Calculated properties

DFT (r2SCAN) run on BaCu3In3 (Pmmn) finished: interband imaginary permittivity ε″ at 3 eV = 13, interband imaginary permittivity ε″ at 5 eV = 4.6
r2SCAN with HSE06 band edges run on Ag4P2S7 (C2/c), native S interstitial (S_i) finished: zero-phonon line (ZPL) for hole capture at q = -2 = 1.76 eV, reorganization energy for hole capture by the q = -2 defect = 0.51 eV, peak emission energy E_em for hole capture at charge -2 (if radiative) = 1.25 eV, PL FWHM (300 K, hole capture, initial charge -2) = 0.39 eV
GFN1-xTB (tight binding) run on TiSSe, sheet, +4% uniaxial strain in its plane, at right angles to a shortest lattice vector, other dimensions held (remark: without LO-TO splitting) finished: highest optical phonon frequency at Γ = 294 cm-1
DFT (r2SCAN) run on Pt2O3 (Cmmm) finished: DOS at E_F = 0.34 per eV per atom
r2SCAN+rVV10 shifted to the HSE06 gap run on RbLaMgS3 (Cmcm) finished: long-wavelength refractive index = 2.05, high-frequency dielectric constant = 4.22, RI at 589 nm = 2.13, Δn (long-wavelength limit) = 0.110, birefringence (λ = 589 nm) = 0.128, reciprocal dispersive power = 18
r2SCAN+rVV10 run on BiGeSbO5 (Cc) finished: enthalpy of formation = -1.58 eV atom⁻¹
DFT (r2SCAN) run on Ba4IrSn (C2/c) finished: atomic volume = 39.9 A^3/atom
r2SCAN+U run on Sc2TiVO6 (R3) finished: magnetization M = 0.00 μB/atom
DFT (r2SCAN) run on Sr2Cu3ZnSb4 (P-4m2) finished: average imaginary part of the interband relative permittivity (800–2500 nm) = 8.8
r2SCAN with HSE06 band edges run on Ca4SiN4 (P21/c), La on Ca's site, site 4e at 0.05 0.08 0.38 finished: trap level E_t − E_v (1+/0) = 2.43 eV, donor ionization energy (1+/0) = 0.03 eV
DFT (r2SCAN) run on Li2GaBS4 (I-4) finished: electric field gradient V_zz at Ga = 0.53 ×10²¹ V/m², electric field gradient asymmetry η at the gallium nucleus = 0.00, Ga NQCC (absolute value) = 2.21 MHz, maximum gallium nuclear quadrupole resonance (NQR) frequency = 1.10 MHz, electric field gradient V_zz at B = 0.067 ×10²¹ V/m², electric field gradient asymmetry η at the boron nucleus = 0.00
r2SCAN + SOC run on Sc2NiPt9 (P4/mmm) finished: orbital moment μ_L of Ni for b-axis magnetisation = 0.043 μ_B, m_L(Ni) with spins along the c direction = 0.063 μ_B
DFT (r2SCAN) run on Rb2GdIrO6 (Fm-3m) finished: atomic volume = 14.7 A^3/atom
DFT (r2SCAN) run on La4YSn3 (I4/mcm) finished: average Bader volume of La = 27.2 Å³, average Bader volume of Y = 21.8 Å³, average Bader volume of Sn = 41.6 Å³
DFT (r2SCAN) run on Hf2Co5GaB2 (P4/mbm) finished: Fermi-level DOS including spin-orbit effects = 0.35 per eV per atom
PBE0 run on FeB2 (Pnma), at 5 GPa finished: computed band-gap energy = 1.85 eV
r2SCAN+rVV10 run on La4RhTe3 (P2/c) finished: plasma frequency = 1.22 eV, rms electron group velocity at E_F = 1.81 ×10⁵ m/s, figure of merit ρ_0λ = 66.5 ×10⁻¹⁶ Ω m², lowest plasma frequency ω_p = 1.09 eV, maximum plasma energy ħω_p = 1.30 eV, electrical resistivity times electron mean free path (ρ·λ) for transport along the best axis = 61.4 ×10⁻¹⁶ Ω m²
r2SCAN+rVV10 and r2SCAN run on Ag3CuIn4Te8 (P-4) (remark: signs depend on the cell's orientation) finished: piezoelectric tensor component e14 = 0.08 C/m², piezoelectric tensor component e15 = -0.01 C/m², piezoelectric tensor component e31 = 0.00 C/m², piezoelectric tensor component e36 = 0.06 C/m²
DFT (r2SCAN) run on K6PbF8 (R-3) finished: electron band mass = 1.60 mₑ
PET-MAD-S 1.6 (machine-learned potential) run on CaMgAu2In2 (P-3m1) finished: lowest zone-center optical phonon frequency (negative if imaginary) = 42.98 cm-1
PBEsol+U run on ilmenite-type MgGeO3 (R-3), Mo substituting for Mg, 1 in 8 (remark: doubtful: the moment doesn't fit the electron count, so bands are partly filled on this k-mesh) finished: computed widest band gap in the vicinity of the Fermi level = 2.499 eV, computed highest occupied to lowest unoccupied eigenvalue gap = 0.000 eV [expt.: undoped MgGeO3 (Pbca): optical gap 5.68 eV (polycrystal, 295 K, diffuse reflectance)]
DFT (r2SCAN) run on Sc6SnP2Se3 (C2/m) finished: DOS at E_F = 0.38 per eV per atom
r2SCAN+rVV10 run on NaHgAuSe2 (Pccm) finished: energy separation between the two highest valence bands = 0.00 eV
r2SCAN + SOC run on Ba3SrTa2O9 (P-3m1), hole transport finished: largest ratio of power factor to scattering time at room temperature = 30 ×10¹⁰ W/(m K² s), largest ratio of power factor to scattering time at 600 K = 42 ×10¹⁰ W/(m K² s), largest ratio of power factor to scattering time at 900 K = 46 ×10¹⁰ W/(m K² s)